Sr3MgGeN4 (Pnna) / DFT-r2SCAN / average atomic volume at 300 K 16.60 Å^3/atom / ρ(300 K) 4.62 g/cm3 / static bulk modulus B_0 79 GPa / B(0 K) 77 GPa / B(300 K) 75 GPa / C_p(300 K) 185.4 J/(mol K); vs measured: volume = 16.37 Å³/atom (diffraction)
hexagonal GaP / DFT-r2SCAN / average atomic volume at 300 K 20.40 Å^3/atom / ρ(300 K) 4.10 g/cm3 / static bulk modulus B_0 87 GPa / B(0 K) 86 GPa / B(300 K) 85 GPa / C_p(300 K) 43.6 J/(mol K); vs measured: GaP (F-43m): volume = 20.24 Å³/atom (diffraction), heat capacity = 43.2 J/(mol K) (300 K); GaP (cubic, F-43m): density = 4.1 g/cm³ (293 K), bulk modulus = 89 GPa
H-type La2Si2O7 (P-1) / DFT-r2SCAN / average atomic volume at 300 K 13.41 Å^3/atom / ρ(300 K) 5.02 g/cm3 / static bulk modulus B_0 80 GPa / B(0 K) 78 GPa / B(300 K) 76 GPa / C_p(300 K) 195 J/(mol K); vs measured: volume = 13.17 Å³/atom (diffraction); La2Si2O7 (type G (pseudo-orthorhombic, P21/n), P21/c): density = 4.61 g/cm³ (powder, 293 K, pycnometer)
ordered Hg₀.₂₅Cd₀.₇₅Te (P4̄3m, No. 215) / r2SCAN+rVV10 / average atomic volume at 300 K 34.79 Å^3/atom / ρ(300 K) 6.25 g/cm3 / static bulk modulus B_0 43 GPa / B(0 K) 42 GPa / B(300 K) 42 GPa / C_p(300 K) 48.8 J/(mol K)